| Crystal | Space group | Case | Theory | Average volume per atom [A^3/atom] | observed |
|---|---|---|---|---|---|
| lutetium (Lu) | P6_3/mmc | - | PET-OMAD-S (machine-learned potential) | 27 | volume = 29.69 Å³/atom (diffraction) |
| alpha-tantalum hemicarbide | P-3m1 | - | GGA-PBEsol | 14 | volume = 13.77 Å³/atom (293 K, diffraction) |
| ZrMoIr2Si2 | Pmc2_1 | at 2 GPa | GGA-PBEsol | 15 | - |
| RbCuZnS2 | Cm | no spin | r²SCAN | 23 | - |
| VF4 | Cmce | - | r²SCAN+U+rVV10 | 12 | VF4 (P21/c): volume = 12.83 Å³/atom (diffraction) |
| Ba2CuO2Br | R-3m | - | PET-OMAD-S (machine-learned potential) | 26 | volume = 25.94 Å³/atom (diffraction) |
| tetragonal diplatinum silicide | - | -3% biaxial strain in the (001) plane | revPBE | 16 | unstrained Pt2Si (I4/mmm): volume = 15.49 Å³/atom (diffraction) |
| BeV2O4 | P2_1/c | - | r²SCAN+U | 9 | - |